Measured properties

Q: What unit-cell volume has been measured for GdPdAl (P-62m, Z = 3, 295 K, XRD)?
A: 180.8 Å³.

Q: What unit-cell volume has been measured for ZnH2C4O4 (C2/c, Z = 4, 298 K, diffraction)?
A: 477.1 Å³.

Q: What unit-cell volume has been measured for TbGa2 (P6/mmm, 3 atoms per cell, diffraction)?
A: 60.75 Å³.

Task: give the experimental result for Si (diamond, Fd-3m, 8 atoms per cell, 298 K).
Answer: unit-cell volume 159.9 Å³

Task: give the experimental result for MgBe2N2 (P-3m1, 5 atoms per cell, diffraction).
Answer: unit-cell volume 38.48 Å³

Q: What unit-cell volume has been measured for TbAs (NaCl type, Fm-3m, 8 atoms per cell)?
A: 197.8 Å³.

Q: What unit-cell volume has been measured for Pt (Fm-3m, 4 atoms per cell, 291 K, X-ray diffraction)?
A: 60.42 Å³.

Task: give the experimental result for LaBe13 (NaZn13 type, Fm-3c, 112 atoms per cell).
Answer: unit-cell volume 1138 Å³

Task: give the experimental result for ZnC4O7N4H12 (P-1, Z = 2, 296 K, diffraction).
Answer: unit-cell volume 502.6 Å³

Task: give the experimental result for Hf2SnN (P63/mmc, 8 atoms per cell).
Answer: unit-cell volume 134.9 Å³

Task: give the experimental result for YbC2 (I4/mmm, Z = 2, 298 K, synchrotron powder diffraction).
Answer: unit-cell volume 81.03 Å³

Q: What unit-cell volume has been measured for EuMg2Sb2 (P-3m1, 5 atoms per cell, diffraction)?
A: 147.4 Å³.

Task: give the experimental result for Pd16S7 (cubic, I-43m, 46 atoms per cell, X-ray diffraction).
Answer: unit-cell volume 717.9 Å³

Q: What unit-cell volume has been measured for SmCu2Sn2 (CaBe2Ge2 type, P4/nmm, 10 atoms per cell)?
A: 195.5 Å³.

Task: give the experimental result for Sr2ZnReO6 (I4/m, Z = 2, diffraction).
Answer: unit-cell volume 249.1 Å³

Q: What unit-cell volume has been measured for RbPbBr3 (Pnma, Z = 4)?
A: 703.1 Å³.

Task: give the experimental result for ThCr2B6 (Immm, Z = 2, diffraction).
Answer: unit-cell volume 174.1 Å³

Q: What unit-cell volume has been measured for AuGa2 (C1 (fluorite or antifluorite type), Fm-3m, 12 atoms per cell)?
A: 222.5 Å³.

Task: give the experimental result for Pr (fcc, Fm-3m, 4 atoms per cell, 298 K).
Answer: unit-cell volume 137.4 Å³

Q: What unit-cell volume has been measured for Ce2TeO2 (I4/mmm, 10 atoms per cell, diffraction)?
A: 213.8 Å³.

Task: give the experimental result for H7C6O3F (P212121, Z = 4, 150 K, diffraction).
Answer: unit-cell volume 587.9 Å³

Task: give the experimental result for NaCuTe (P4/nmm, 6 atoms per cell, diffraction).
Answer: unit-cell volume 136.4 Å³

Task: give the experimental result for KHI2F12 (I4/mcm, 64 atoms per cell, 113 K, X-ray diffraction).
Answer: unit-cell volume 993.7 Å³

Q: What unit-cell volume has been measured for AuGa2 (C1, Fm-3m, 12 atoms per cell)?
A: 224.3 Å³.

Q: What unit-cell volume has been measured for TiN (NaCl type, Fm-3m, 8 atoms per cell)?
A: 75.96 Å³.

Task: give the experimental result for YNi3 (R-3m, hexagonal axes, Z = 9, polycrystal, powder XRD).
Answer: unit-cell volume 524.7 Å³

Task: give the experimental result for ZnAl2Se4 (Fd-3m, 56 atoms per cell, diffraction).
Answer: unit-cell volume 1194 Å³

Task: give the experimental result for Th2AlH4 (I4/mcm, 28 atoms per cell, powder neutron diffraction).
Answer: unit-cell volume 379.3 Å³

Task: give the experimental result for FeB4 (Pnnm, Z = 2, diffraction).
Answer: unit-cell volume 72.75 Å³

Task: give the experimental result for BiCoO3 (tetragonal perovskite, P4mm, Z = 1, neutron powder diffraction).
Answer: unit-cell volume 65.31 Å³

Task: give the experimental result for Nb3Co4B7 (Cmcm, 56 atoms per cell, diffraction).
Answer: unit-cell volume 526.3 Å³

Q: What unit-cell volume has been measured for Fe12Zr2P7 (hP21, P-6, 21 atoms per cell)?
A: 252 Å³.